Simulation summary

crystal, symmetry, case, observed, method, remark, result
AgCr2S4, Fd-3m, temp. 300 K, -, r²SCAN, -, upper cut-off frequency enclosing 50% of the integrated spectral thermal conductivity κ(ω) 39 cm-1; upper cut-off frequency enclosing 90% of the integrated spectral thermal conductivity κ(ω) 143 cm-1
P-3m1 Ge2As2Te5(0001) on Pca2_1 HfO2(100), -, -, -, r2SCAN+rVV10, -, work of separation per unit area 0.376 J m⁻²; shortest nearest-neighbour distance across the interface 3.08 Å; dipole potential step across the interface -0.463 eV
YIr2In7, I4/mmm, -, -, r²SCAN, -, stiffness coefficient c11 147 GPa; stiffness coefficient c12 50.8 GPa; stiffness coefficient c13 67.0 GPa; stiffness coefficient c33 130 GPa; stiffness coefficient c44 38.9 GPa; stiffness coefficient c66 38.8 GPa
α-Y2Si2O7, P-1, -, volume = 11.89 Å³/atom (diffraction), r2SCAN+rVV10, -, V/N 12.1 Å^3/atom
Pt5Cu, Cmmm, -, -, r²SCAN, "metallic, and in good metals electrons carry most of the heat", ratio of bulk modulus to shear modulus 3.21; longitudinal wave speed cL 4.29 km/s; transverse sound velocity 2.01 km/s; mean acoustic wave velocity 2.27 km/s; θ_Debye 275 K; minimum phonon thermal conductivity 0.77 W/(m K)
TlSrBr3, R3c, -, -, r²SCAN, -, V/N 39.2 Å^3/atom
Hf2TiSi2, P4/mbm, "(100) slab, 10.1-Å-thick slab", -, HSE06, -, WF 3.70 eV
Cr3Mn, P4/mmm, -, -, r²SCAN, "may be wrong, to judge by measurements", T_Curie 2570 K; magnetic ordering temperature in the mean-field approximation 3620 K; paramagnetic Curie–Weiss temperature -5840 K; magnon bandwidth 787 meV